Computed values

crystal, space group, case, functional, remark, result, experiment
MgCdSSe, P3m1, +1% biaxial strain in the (0001) plane, M05-2X, -, calculated minimum direct energy gap 4.504 eV, -
MgCd₃S₄, "P3m1, trigonal", -, GLLB-SC, -, calculated minimum direct energy gap 2.901 eV, -
RbBrF₂, "P6₃/mmc, hexagonal", -, LDA, -, calculated minimum direct energy gap 2.744 eV, -
WMoS₄, "P6̄m2, hexagonal", under uniaxial strain of -3% in the [112̄0] direction, LDA, -, calculated minimum direct energy gap 1.613 eV, "unstrained Mo0.5W0.5S2 (alloy, 2H, P63/mmc): smallest direct gap = 1.94 eV (80 K, reflectance spectroscopy)"
wurtzite CdO, P63mc, +3% biaxial strain in the (10-10) plane, HSE06, -, calculated minimum direct energy gap 1.033 eV; strain energy 9.080 meV/atom; average in-plane stress (σxx + σyy)/2 (tensile > 0) 3.064 GPa, "CdO (Fm-3m): smallest direct gap = 2.29 eV (polycrystal, optical, degenerate n-type, annealed at 1000 C, Burstein-shifted, photocurrent spectroscopy)"
NaAlPb₂O₆, "R3, rhombohedral", same cell size and shape as NaFePb₂O₆, PBEsol, -, calculated minimum direct energy gap 0.731 eV, -
CaBi₂SnO₆, "R3, rhombohedral", -, r²SCAN0+SOC, -, calculated minimum direct energy gap 4.670 eV, -
LiYNiSi, "F4̄3m, cubic", -, HSE06, -, calculated minimum direct energy gap 1.264 eV, -
Li₂Bi₂ZrO₄Se₂, "I4/mmm, tetragonal", -, LDA, -, calculated minimum direct energy gap 1.896 eV, -
TiOI₂, "R3m, rhombohedral", -, MS0, doubtful: the gap is so narrow that the bands may be crossed or inverted, calculated minimum direct energy gap 0.094 eV, -
B4P2AsSb, R3m, at 6 GPa, r²SCAN, -, calculated minimum direct energy gap 1.959 eV, -